First-principles data

We ran DFT-r2SCAN on PdSnF$_6$ (P$\bar{3}$1c) and found that its largest spin moment within a sphere is 1.46 μB. When TaZnPtNi (I-4m2) is calculated with DFT-PBEsol, the lowest optical phonon at the zone centre (negative if imaginary) is 127.8 cm⁻¹, the resistivity from phonons at 300 K (in the basal plane) is 30.54 μΩ cm, the resistivity from phonons at 300 K (along c) is 152.0 μΩ cm, the electron-phonon coupling constant λ is 0.479 and the electrons' mean free path at 300 K is 4.141 nm. We ran r²SCAN+U on ZnVF$_6$ (P$\bar{1}$) and found that its electron density of states mass is 11 m_e, its effective density of conduction states at 300 K is 8.7e+20 per cm³, its distance to the next conduction band of its spin is 0.01 eV, its distance to the conduction bottom of the other spin is 0.74 eV, its hole mass is 17 m_e and its hole density of states mass is 15 m_e. When FeOCl-type titanium nitride bromide is calculated with r²SCAN+rVV10, the volume is 18.2 Å³/atom. When it is measured, the volume is 18.26 Å³/atom (diffraction). When 3R-MoSe2 (R3m) (+1.5% uniaxial strain along [11-20], other dimensions held) is calculated with PET-OMAD-S+D3(BJ) (machine-learned potential), the lowest optical phonon at the zone centre (negative if imaginary) is 167.3 cm⁻¹. When Ni$_3$InSn$_2$ (P6/mmm) is calculated with PBEsol+DMFT at 600 K with a fixed double counting, the magnetic ions' share of the states at the poorer edge of the gap by DMFT, taken as 0 if there is no gap or a wide band sets it is 0.00 %. We ran N12 on B$_4$PBiSb$_2$ (R3m) and found that its lowest optical phonon at the zone centre (negative if imaginary) is 64.98 cm⁻¹. When the (11$\bar{2}$0) GaAlAsSb surface (R3m) (10.4 Å thick film) is calculated with HSE03, the calculated smallest direct gap is 1.265 eV. When TiAuZn$_6$ (P4/mmm) is calculated with DFT-r2SCAN, the calculated band gap is 0.00 eV. We ran DFT-r2SCAN on AlN (P3m1) (no spin) and found that its density is 3.30 g/cm³ and its cohesive energy is 5.76 eV/atom. When AlN (P63mc) is measured, the density is 3.255 g/cm³ (ceramic, 98-99.8% purity) and the cohesive energy is 5.76 eV per atom (heats of formation). When n-type carriers in AgZn$_2$GaSe$_4$ (Pm) is calculated with HSE06 + spin-orbit coupling, the Seebeck coefficient at 300 K (doping 1e+18 per cm³) is -241 μV/K, the Seebeck coefficient at 300 K (doping 1e+19 per cm³) is -84 μV/K and the Seebeck coefficient at 300 K (doping 1e+20 per cm³) is -25 μV/K. We ran r²SCAN+U on Ba$_2$NbWO$_6$ (Fm$\bar{3}$m) and found that its sizes of spin moments (with spin-orbit coupling, W) is 1.31 μB. When rhombohedral tetraaluminium tricarbide is calculated with HSE06+D3, the calculated band gap is 2.16 eV. Measurements on it find a band gap of 2.0 eV (approximate value). When YPd$_6$Cu (P4/mmm) is calculated with DFT-r2SCAN, the states at the Fermi level per eV per atom of its element (Y 4d) is 0.30, the states at the Fermi level per eV per atom of its element (Pd 4d) is 0.94 and the states at the Fermi level per eV per atom of its element (Cu 3d) is 0.25. When LaTaRh$_2$Sb$_2$ (Pmn2$_1$) is calculated with DFT-r2SCAN, the field gradient Vzz (La) is -6.95 ×10²¹ V/m², the field gradient's asymmetry (La) is 0.76, the quadrupole coupling size (La) is 34.6 MHz, the highest NQR line (La) is 6.96 MHz, the field gradient Vzz (Ta) is 3.82 ×10²¹ V/m² and the field gradient's asymmetry (Ta) is 0.67. We ran r²SCAN+U on Ra$_2$CuHgO$_4$ (P4/mmm) and found that its sizes of spin moments (with spin-orbit coupling, Cu) is 0.56 μB. We ran DFT-r2SCAN on the (10$\bar{1}$2) V$_9$In$_2$Bi surface (P$\bar{3}$c1) and found that its work function is 3.90 eV. We ran DFT-r2SCAN on CdPd$_2$PtO$_6$ (Cmmm) and found that its electrons per atom (filled shells, Cd 4d) is 9.9, its band centre from the Fermi level (filled shells, Cd 4d) is -7.51 eV, its electrons per atom (filled shells, Pd 4d) is 8.0, its band centre from the Fermi level (filled shells, Pd 4d) is -4.43 eV, its electrons per atom (filled shells, Pt 5d) is 8.1 and its band centre from the Fermi level (filled shells, Pt 5d) is -3.22 eV. We ran HSE06 + spin-orbit coupling on the interface of In$_{0.625}$Ga$_{0.375}$As$_{0.8125}$P$_{0.1875}$ with In$_x$Al$_{1-x}$As (x = 0.125) grown on InP(001) and found that its electron barrier from the first layer into the second is 0.691 eV, its hole barrier from the first layer into the second is 0.263 eV, its calculated first layer's gap is 0.725 eV and its calculated second layer's gap is 1.68 eV. When LaScIr$_2$Al (I$\bar{4}$m2) is calculated with DFT-r2SCAN, the electrons per atom (filled shells, La 5d) is 2.0, the band centre from the Fermi level (filled shells, La 5d) is -2.86 eV, the electrons per atom (filled shells, La 4f) is 0.2, the band centre from the Fermi level (filled shells, La 4f) is -2.23 eV, the electrons per atom (filled shells, Sc 3d) is 1.8 and the band centre from the Fermi level (filled shells, Sc 3d) is -2.51 eV. We ran MACE-MPA-0+D3(BJ) (machine-learned potential) on Zn2In4SeS7 (Pm) and found that its formation energy is -0.65 eV/atom. We ran r²SCAN+rVV10 on amorphous Si72Ca17Mg11 oxynitride with 59% N (remark: a learned potential made the glass; this method failed its lab check; its conductivities tend to be low) and found that its Allen-Feldman thermal conductivity (100 K) is 0.463 W/(m K), its Allen-Feldman thermal conductivity (150 K) is 0.696 W/(m K), its Allen-Feldman thermal conductivity (200 K) is 0.864 W/(m K), its Allen-Feldman thermal conductivity (250 K) is 0.986 W/(m K), its Allen-Feldman thermal conductivity (400 K) is 1.20 W/(m K) and its Allen-Feldman thermal conductivity (500 K) is 1.27 W/(m K). We ran DFT-r2SCAN on LaLuO$_3$ (lanthanum lutetium oxide) (R$\bar{3}$) (for T = 300 K) and found that its frequency below which heat is carried in 100 nm grains (50%) is 64 cm-1 and its frequency below which heat is carried in 100 nm grains (90%) is 163 cm-1. We ran DFT-r2SCAN on the (110) surface of Y6Ni2Ag (Immm) (no spin) (remark: perhaps lowered by a distortion) and found that its surface energy is 0.97 J/m2. We ran DFT-r2SCAN on rutile niobium(IV) oxide and found that its formation energy is -2.74 eV/atom. Experiment gives it a formation enthalpy of -2.759 eV/atom (tetragonal, TiO2 type, 298 K). When InGeSe$_3$ (P$\bar{3}$1m) is calculated with the study of doping limits (r²SCAN+rVV10, against HSE06's band edges), the n-type doping limit below the conduction-band bottom is -0.42 eV and the p-type doping limit above the valence-band top is 0.13 eV. We ran DFT-r2SCAN on V2Fe3Ni3 (Pmmm) and found that its shear modulus is 88.6 GPa, its Young's modulus is 228 GPa, its Poisson ratio is 0.29, its density is 8.08 g/cm³, its hydrostatic bulk modulus is 177 GPa and its universal anisotropy index is 2.6. When InSn$_4$Bi (C2/m) is calculated with DFT-r2SCAN, the width of hyperbolic range is 0.00 eV and the mean interband ε2 from 800 to 2500 nm is 48. We ran r²SCAN+SOC on Fe$_2$Co$_2$PtNi (P4/mmm) and found that its magnetic moment is 1.82 μB/atom. When MgIr$_2$O$_6$ (P321) is calculated with DFT-r2SCAN, the mean Bader basin volume (Mg) is 4.2 Å³, the mean Bader basin volume (Ir) is 11.4 Å³ and the mean Bader basin volume (O) is 10.8 Å³. When Sc$_2$Ni$_3$ (Cmce) is calculated with DFT-r2SCAN, the elastic constant (C11) is 195 GPa, the elastic constant (C12) is 91.2 GPa, the elastic constant (C13) is 108 GPa, the elastic constant (C22) is 169 GPa, the elastic constant (C23) is 116 GPa and the elastic constant (C33) is 174 GPa. When CuIn$_6$Sb$_2$ (P$\bar{6}$2m) is calculated with r²SCAN+rVV10, the nearest neighbours (Cu–In) is 2.83 Å and the nearest neighbours (In–Sb) is 3.05 Å.